DFT results

r²SCAN, harmonic, at constant volume run on brannerite-type ZnV₂O₆ finished: harmonic phonon specific heat Cph at 298 K using the r2SCAN functional = 163.8 J/(mol K)
r²SCAN run on tetragonal Pr₂Ti₂O₅S₂ (I4/mmm, tetragonal) finished: isochoric molar heat capacity at 50 K = 35 J/(mol K), isochoric molar heat capacity at 100 K = 102 J/(mol K), isochoric molar heat capacity at 200 K = 188 J/(mol K), isochoric molar heat capacity at 298 K = 226 J/(mol K), isochoric molar heat capacity at 600 K = 260 J/(mol K), isochoric molar heat capacity at 1000 K = 268 J/(mol K)
PBEsol+DMFT run on orthorhombic La₂Ni₃PdAs₄ (C222, orthorhombic) finished: γ = 10.98 mJ/(mol K²)
r²SCAN run on hexagonal Ti₃C₂Bi (P6₃/mmc, hexagonal) finished: distance to the convex hull = 53 meV atom⁻¹, cohesive energy = 6.00 eV atom⁻¹, density of states at the Fermi energy = 0.49 per eV per atom, γ_band = 6.96 mJ/(mol K²), density = 7.48 g/cm3, energy of formation including the spin-orbit interaction = -0.722 eV atom⁻¹
r²SCAN run on tetragonal Sr₂GaNbO₆ (I4/m, tetragonal) finished: lattice vibrational entropy at 50 K = 14 J/(mol K), lattice vibrational entropy at 100 K = 57 J/(mol K), lattice vibrational entropy at 200 K = 147 J/(mol K), lattice vibrational entropy at 298 K = 220 J/(mol K), lattice vibrational entropy at 600 K = 373 J/(mol K), lattice vibrational entropy at 1000 K = 495 J/(mol K)
PBEsol+DMFT run on Nb3Se (Pm-3n) finished: γ = 7.052 mJ/(mol K²)
r²SCAN run on monoclinic Y₂IrGe (P2₁/m, monoclinic) finished: distance to the convex hull = 22 meV atom⁻¹, cohesive energy = 5.75 eV atom⁻¹, density of states at the Fermi energy = 0.70 per eV per atom, γ_band = 6.60 mJ/(mol K²), density = 8.20 g/cm3, energy of formation including the spin-orbit interaction = -0.933 eV atom⁻¹
PBEsol+DMFT run on BaRuAs (P4/nmm), -2% biaxial strain in the (001) plane finished: γ = 6.078 mJ/(mol K²)
r²SCAN run on hexagonal CaNi₂Al (P6₃/mmc, hexagonal) finished: distance to the convex hull = 41 meV atom⁻¹, cohesive energy = 4.10 eV atom⁻¹, density of states at the Fermi energy = 0.58 per eV per atom, γ_band = 5.48 mJ/(mol K²), density = 4.25 g/cm3
r²SCAN run on hexagonal Sc₃FeAl₃Sn₂ (P6̄2m, hexagonal) finished: distance to the convex hull = 48 meV atom⁻¹, cohesive energy = 4.30 eV atom⁻¹, density of states at the Fermi energy = 0.11 per eV per atom, γ_band = 2.43 mJ/(mol K²), density = 4.88 g/cm3, energy of formation including the spin-orbit interaction = -0.516 eV atom⁻¹
PBEsol+DMFT at 600 K, paramagnetic run on orthorhombic SrMoO₃ (Imma, orthorhombic) finished: DMFT mass enhancement = 1.62, γ_DMFT per f.u. = 7.6 mJ/(mol K²), largest DMFT instantaneous on-site magnetic moment (z component) = 1.80 μB, largest long-time local moment (z component, paramagnetic DMFT) = 0.59 μB, PM-state E_gap (DMFT) = 0.0 eV; vs experiment: Sommerfeld coefficient 7.9 mJ/(mol K²) (roughly, from the heat capacity, on single crystals)
r²SCAN run on Hf3CuO (Cmcm) finished: distance to the convex hull = 31 meV atom⁻¹, cohesive energy = 6.37 eV atom⁻¹, density of states at the Fermi energy = 0.77 per eV per atom, γ_band = 9.05 mJ/(mol K²), density = 12.97 g/cm3, energy of formation including the spin-orbit interaction = -1.206 eV atom⁻¹